{"compound": "Cs2SiSeS2", "space_group": "C2/m", "method": "r2SCAN+rVV10", "formation energy [eV atom⁻¹]": -1.3}
{"compound": "C2H6Cl5TaTe", "space_group": "Cmc21", "method": "r2SCAN+D3(BJ)", "cell length a [Å]": 8.104, "unit cell dimension b [Å]": 12.04, "c lattice constant [Å]": 10.79, "D_calc [g/cc]": 3.257, "mean nearest-neighbour distance [Å]": 1.651, "measured": "a = 8.023 Å (single crystal, 100 K, single-crystal X-ray diffraction, on the paper's own axes)"}
{"compound": "La3YO6", "space_group": "Ia-3", "system": "holes", "method": "r2SCAN+SOC", "thermoelectric power (TEP) at 300 K with doping of 1e+18 per cubic centimetre [μV K⁻¹]": 553, "thermoelectric power (TEP) at 300 K with doping of 1e+19 per cubic centimetre [μV K⁻¹]": 357, "thermoelectric power (TEP) at 300 K with doping of 1e+20 per cubic centimetre [μV K⁻¹]": 177, "thermoelectric power (TEP) at 300 K with doping of 1e+21 per cubic centimetre [μV K⁻¹]": 56}
{"compound": "BaSr2Ca3", "space_group": "P4/mmm", "method": "r2SCAN", "cell length a [Å]": 4.757, "c lattice constant [Å]": 13.56, "D_calc [g/cc]": 2.342, "mean nearest-neighbour distance [Å]": 4.029, "shortest Sr nearest-neighbour distance [Å]": 4.005, "distance from strontium to the furthest atom in its first coordination sphere [Å]": 4.757}
{"compound": "KSnP", "space_group": "P63mc", "method": "LDA", "orientationally averaged effective hole mass (harmonic average) [mₑ]": 0.356, "Voigt–Reuss–Hill shear modulus [GPa]": 22.75, "Young's modulus E in the Hill approximation [GPa]": 56.01, "c11 [GPa]": 75.30, "c12 [GPa]": 22.13}
{"compound": "Ag2Ga2Te3Se", "space_group": "C2", "system": "at 300 kelvin", "method": "r2SCAN+rVV10", "cubic anharmonic force as a percentage of the harmonic force at classical thermal displacements": 22, "percentage contribution of four-phonon processes to the scattering of heat-carrying phonons": 26, "wave-like tunneling share of κL in percent": 9}
{"compound": "ScAl3", "space_group": "I4/mmm", "method": "phonons alone in r2SCAN, at 300 K", "electron mean free path λ at 300 K (r2SCAN, with any SOC correction) [nm]": 10.7, "phonon-limited electrical resistivity at 300 K [μΩ cm]": 13.07}
{"compound": "SrRu2Zn2B", "space_group": "P4/mmm", "method": "r2SCAN", "B-site Vzz [×10²¹ V/m²]": 1.94, "electric field gradient asymmetry η at the boron nucleus": 0.00, "unsigned quadrupole coupling constant (QCC) of B [MHz]": 1.90, "highest B NQR frequency [MHz]": 0.952}
{"compound": "Ba2WF8", "space_group": "C2/m", "method": "r2SCAN+U", "Curie–Weiss temperature [K]": -0.59}
{"compound": "Na2CrF4", "space_group": "P21/c", "method": "r2SCAN+U", "square root of the per-axis mean-square displacement (MSD) of Na at 298 K [Å]": 0.124, "square root of the per-axis mean-square displacement (MSD) of Cr at 298 K [Å]": 0.097, "square root of the per-axis mean-square displacement (MSD) of F at 298 K [Å]": 0.121}
{"compound": "Zn2Ni3O8(10-10) surface", "space_group": "P63mc", "system": "a half layer of O termination above O", "method": "r2SCAN+U", "outward shift δz of outer O atoms with respect to mid-slab [Å]": -0.09}
{"compound": "CsBS2", "space_group": "R-3c", "method": "r2SCAN+rVV10 shifted to the HSE06 gap", "static refractive index n(0)": 1.89, "high-frequency dielectric constant": 3.59, "n(589 nm)": 1.96, "birefringence Δn at long wavelengths": 0.296, "Δn at 589 nm": 0.347, "Abbe number Vd": 19}
{"compound": "CaGdCuS3", "space_group": "Cmcm", "method": "r2SCAN", "effective electron mass in the a direction [mₑ]": 0.37, "effective electron mass in the b direction [mₑ]": 1.4, "me*[001] [mₑ]": 2.9}
{"compound": "InI", "space_group": "Cmcm", "method": "r2SCAN+SOC", "intrinsic thermopower at 900 K [μV K⁻¹]": -37}
{"compound": "Zr2Pd3", "space_group": "I4/mmm", "method": "r2SCAN", "stiffness coefficient c11 [GPa]": 204, "stiffness coefficient c12 [GPa]": 153, "stiffness coefficient c13 [GPa]": 113, "stiffness coefficient c33 [GPa]": 250, "stiffness coefficient c44 [GPa]": 42.4, "stiffness coefficient c66 [GPa]": 78.1}
{"compound": "Mo2Ag3Co3", "space_group": "Amm2", "system": "-3% uniaxial deformation along [010]", "method": "EAM (force field)", "ΔE vs. the undeformed cell [meV per atom]": 5.837, "σ (uniaxial, tension positive) [GPa]": -4.251}